Computed values

Au5Sn in R32 / DFT (PBEsol) / lattice parameter a: 5.067 Å / unit-cell edge length c: 14.47 Å / D<sub>calc</sub>: 17.08 g/cm3 / nearest-neighbor distance averaged over all atoms: 2.894 Å / smallest first-neighbour distance of tin: 2.926 Å / longest Sn–neighbour distance in the first coordination sphere: 2.953 Å [measured: a = 5.092, c = 14.333 Å (diffraction), density 17.08 g/cm³ (ζ', hcp)]
rhombohedral TiTaC<sub>2</sub> in R-3m / DFT (PBEsol) / lattice parameter a: 3.095 Å / unit-cell edge length c: 15.11 Å / D<sub>calc</sub>: 10.05 g/cm3 / nearest-neighbor distance averaged over all atoms: 2.179 Å